Simulation summary

In the lab, unstrained Li (Im-3m) shows a plasma energy of 6.4 eV (by fitting optical data).
Task: estimate the DFT (r2SCAN) result for fcc Li (+1.2% equibiaxial strain in (110)).
Answer: density of states within about 0.2 eV of the Fermi level 0.455 states/eV per atom, mean Fermi velocity 8.825 10⁵ m/s, Drude plasma energy (mean over directions) 6.869 eV, resistivity times mean free path, ρλ (mean over directions) 9.728 10⁻¹⁶ Ω m², energy relative to the unstrained cell 0.356 meV/atom and mean in-plane stress, positive in tension 0.204 GPa

Task: estimate the DFT-PBE result for ZrNb2C3 [P-3m1, no. 164].
Answer: volume 11.9 Å³ per atom

When Cs3Bi2Br9 (P-3m1) is measured, the band gap is 2.54 eV (undoped).
Task: estimate the hybrid DFT (HSE06) result for Cs3Bi2Br9 [R3m].
Answer: computed least direct gap 3.85 eV

Q: What does r2SCAN+U give for SrBiMnFeO6 [R3, no. 146]?
A: The density is 7.15 g/cm³ and the energy above competing phases is 8 meV/atom.

In experiments on NbC (Fm-3m), the density is 7.6 g/cm³ (rock-salt) and the cohesive energy is 8.25 eV per atom (NaCl type).
Q: What does DFT (r2SCAN) give for B1 NbC?
A: The density is 7.74 g/cm³, the energy above competing phases is 5 meV/atom, the cohesive energy is 7.66 eV/atom and the states at Fermi level is 0.35 per eV per atom.

Task: estimate the MEAM (force field) result for Li5Mg3 [Cmmm].
Answer: bulk modulus 17 GPa

Q: What does r2SCAN+D4 give for CNBr3 [Pnma, no. 62]?
A: The computed band gap is 3.68 eV.

Task: estimate the hybrid DFT (HSE06) result for Ga3PTe3 [C222_1, no. 20].
Answer: formation energy -0.41 eV per atom

Task: estimate the r2SCAN+rVV10 result for Ca3PtO4 [Immm, no. 71].
Answer: density 5.95 g/cm³, energy above competing phases 37 meV/atom and cohesive energy 5.62 eV/atom

Task: estimate the r2SCAN+rVV10 result for MnSb4Se7 [C2/m].
Answer: computed band gap 0.56 eV

Q: What does DFT (r2SCAN) give for La2Ni6Cu11 [R-3m]?
A: The largest atomic moment is 0.13 μB, the magnetisation is 0.03 T, the size of the spin polarisation at Fermi level is 4 % and the lead of parallel spins over the best other order is 1 meV per magnetic atom.

Task: estimate the r2SCAN+rVV10 result for Na3PSe3S [R3m].
Answer: net magnetic moment 0.00 μB per atom